Li2SnTeO6 (space group Pnn2) | DFT (r2SCAN) | CBM effective mass: 0.46 m₀
K2PtCl4 (space group P4/mmm) | DFT (r2SCAN) | E_form: -1.57 eV atom⁻¹ [experimental value: formation enthalpy -254.7 kcal/mol (298 K)]
Ti4N3 (space group I4/mmm), external pressure of 10 GPa | SevenNet-0 (machine-learned potential) | cell volume per atom: 10.5 Å³ per atom
RuAl3 (space group P42/mnm) | hybrid DFT (HSE06) | theoretical E_gap: 0.48 eV
fcc Co(110)/c-BN(110) | r²SCAN+rVV10 (remark: this method failed a lab check: work of separation) | work per unit area to separate the interface into two free surfaces: 2.27 J/m^2
Mg3AuGa (space group C2/m) | DFT (r2SCAN) | DOS at EF: 0.33 per eV per atom
LuOsH5 (space group Cmcm) | DFT (r2SCAN) | theoretical direct band gap: 1.92 eV | theoretical electronic band gap Eg with SOC included: 1.66 eV
Ba6As2NBr3 (space group C2/m) | r²SCAN+rVV10 | energy offset between the first and second valence bands: 0.00 eV
BaAg2GeSeS3 (space group P1) | HSE06+SOC | Seebeck coefficient along the maximum-conductivity direction at zero doping and T = 900 K: -134 uV/K | undoped Seebeck coefficient along the second-best conducting direction at 900 K: -52 uV/K | undoped Seebeck coefficient along the third-best conducting direction at 900 K: -280 uV/K
ScMo (space group P4/nmm) | DFT (r2SCAN) | critical temperature Tc (Coulomb pseudopotential μ* = 0.10): 0.00 K | critical temperature Tc (Coulomb pseudopotential μ* = 0.16): 0.00 K
InGaAl3As5 (space group Imm2) | DFT-PBEsol | CBM effective mass: 0.07 m₀
alpha-NiMoO4 (space group C2/m) | hybrid DFT (HSE06) | theoretical direct band gap: 4.16 eV [experimental value: smallest direct gap 2.99 eV (single crystal, 295 K, optical absorption)]
Bi2Se2Te (space group R3m), two-dimensional (2D) nanosheet, 1L | r²SCAN+D3(BJ) | cleaving energy: 0.33 J/m^2
EuPdSi (space group P213) | DFT (r2SCAN) | Pd quadrupolar coupling constant CQ (absolute value): 152 MHz | highest ν_NQR(Pd): 45.7 MHz | electric field gradient Vzz at Si: 2.67 ×10²¹ V/m² | quadrupole asymmetry parameter for silicon: 0.00
YMg(110)/YAlO3(001) | r²SCAN+rVV10 (remark: this method failed a lab check: work of separation) | work per unit area to separate the interface into two free surfaces: 2.39 J/m^2
Ca3SiO5 (space group P63mc), at 600 K | DFT (r2SCAN) | lattice thermal conductivity along the a axis: 1.9 W/(m K) | κ_lat (b axis): 1.9 W/(m K) | c-axis lattice thermal conductivity: 2.0 W/(m K)
MnPS3 (space group C2/m) | r²SCAN+D4 | spin magnetic moment of Mn: 4.34 Bohr magnetons [experimental value: ordered moment 4.43 μB (monoclinic layered, antiferromagnetic, for Mn, neutron powder diffraction)]
DyOF (space group R-3m), Dy(i), growth conditions giving the lowest defect formation energy | r²SCAN with HSE06 band edges | defect formation energy at the valence band maximum (q = +3): -8.57 eV | defect formation energy at the valence band maximum (q = +2): -4.39 eV | defect formation energy at the valence band maximum (q = +1): 0.16 eV | defect formation energy at the valence band maximum (q = 0): 5.63 eV | defect formation energy at the valence band maximum (q = -1): 11.46 eV
NbIrS4 (space group Pmn21) | r²SCAN+SOC (remark: The undoped crystal's own electrons and holes change the coefficient by 10 μV/K or more up to 10¹⁸ per cm³ at 300 K, up to 10²⁰ at 600 K and up to 10²⁰ at 900 K, and the second set's often at heavier doping and lower temperature too. Those values, of which some even have their sign reversed, hang on the gap, and on giving electrons and holes the same relaxation time. r2SCAN usually makes a gap too narrow. HSE06 gives these bands a gap of 0.85 eV) | undoped Seebeck coefficient at room temperature: -178 uV/K | undoped Seebeck coefficient at 600 K: -149 uV/K | undoped Seebeck coefficient at 900 K: -153 uV/K
YbPd5Ga2 (space group I4/mmm) | DFT (r2SCAN) | DOS at EF: 0.86 per eV per atom
Pd12AgAl3 (space group P4/mmm) | DFT (r2SCAN) | cell volume per atom: 14.8 Å³ per atom
Cu2CrSe4 (space group P-42m), two-dimensional (2D) nanosheet, 1L | MACE-MPA-0 (machine-learned potential) (remark: doubtful: it includes the strain energy of another functional's geometry) | E_form: -0.26 eV atom⁻¹
SiB3 (space group Imma), As on Si's site, site 8i at 0.23 0.25 0.56 | r²SCAN with HSE06 band edges | ε(0/+1) − Ev: 1.92 eV | Ec − ε(0/+1): 0.26 eV
LaMn4P12 (space group Im-3) | DFT (r2SCAN) | lanthanum site moment: -0.16 Bohr magnetons | manganese site moment: 1.55 Bohr magnetons | phosphorus site moment: -0.07 Bohr magnetons
FeRu3Si4 (space group Im-3m) | r²SCAN+rVV10 (remark: doubtful: the average over energy may be far from the value at the Fermi level itself, and can even change the other way) | DOS near EF (about ±0.4 eV): 0.187 states/eV per atom
TiIrZnAl (space group F-43m) | DFT (r2SCAN) | density-of-states mass of conduction electrons: 2.8 m₀ | conduction-band effective DOS at room temperature: 1.1e+20 cm^-3 | energy separation to the next conduction band: 0.34 eV | effective mass of a hole (m*h): 0.82 m₀ | mdh*: 3.9 m₀ | NV (300 K): 1.9e+20 cm^-3
Ca3Pb (space group Pm-3m) | DFT (r2SCAN) | solar absorptance at zero transmittance: 50 % | luminous transmittance of a 10 nm thick film: 18 % | mean imaginary dielectric constant ε₂ due to interband transitions at wavelengths of 800 to 2500 nm: 13
amorphous Al79Sr21 oxide | DFT (r2SCAN) (remark: a learned potential made the glass) | static relative permittivity εr: 8.913
SrPbP (space group P4/nmm) | hybrid DFT (HSE06) | DOS near EF (about ±0.2 eV): 0.228 states/eV per atom | polycrystalline shear modulus in the Voigt-Reuss-Hill approximation: 23.71 GPa | aggregate Young's modulus Y (VRH): 59.63 GPa | elastic stiffness constant C11: 69.36 GPa | elastic stiffness constant C12: 43.89 GPa | elastic stiffness constant C13: 14.61 GPa
Y4ZnPSe2 (space group P2/m) | DFT (r2SCAN) | real part ε1 of the complex permittivity for 633 nm light: 0.77 | imaginary dielectric function ε2(633 nm): 6.8
Sr4As3 (space group I-43d) | r²SCAN+rVV10 | imaginary part of the interband dielectric function at 0.5 eV: 26 | imaginary part of the interband dielectric function at 0.75 eV: 8.5 | imaginary part of the interband dielectric function at 1 eV: 8.2 | imaginary part of the interband dielectric function at 1.25 eV: 3.4 | imaginary part of the interband dielectric function at 1.5 eV: 0.95 | imaginary part of the interband dielectric function at 2 eV: 0.17
Ru2IrO5 (space group Pmn21) | DFT (r2SCAN) | E_form: -0.78 eV atom⁻¹